Compound & Symmetry & Method & Result & observed \\
\hline
CaTaN$_{2}$ & R$\bar{3}$m, no. 166 & PBE & formation energy -1.22 eV per atom & formation enthalpy -643.7 kJ/mol (powder, high-temperature oxide melt drop solution calorimetry) \\
Nb$_{4}$Al$_{2}$CN & P$\bar{3}$m1, no. 164 & PET-MAD-S 1.6 (machine-learned potential) & volume 14.3 Å³ per atom & - \\
NaAg2SbS3 & Cc & r²SCAN+rVV10 & formation energy -0.47 eV per atom & - \\
Ta$_{3}$Ru$_{2}$Al & P4/mmm, no. 123 & r2SCAN & density of states within about 0.2 eV of the Fermi level 0.587 states/eV per atom; shear modulus (Hill average) 91.24 GPa; Young's modulus (Hill average) 237.9 GPa; elastic constant C11 420.8 GPa; elastic constant C12 105.1 GPa; elastic constant C13 130.2 GPa & - \\